DFT results

Compound	Space group	Theory	Bulk elastic modulus [GPa]	lab value
matlockite-type SrClF	P4/nmm	RPBE	38	bulk modulus 53.7 GPa
In5N3As2	R-3m	r2SCAN	112	-
CaYSb	I4/mmm	r2SCAN+rVV10	53	-
Ti5Si3C	P6_3/mcm	r2SCAN	161	-
PdAu6Ga	I4/mmm	r2SCAN	149	-
Sr2Pd4InGe3	P-4m2	r2SCAN	89	-
TiWAlC	P-3m1	PET-OMat-S (machine-learned potential)	159	-
Bi2ZnPtO6	P2_1/c	r2SCAN	110	-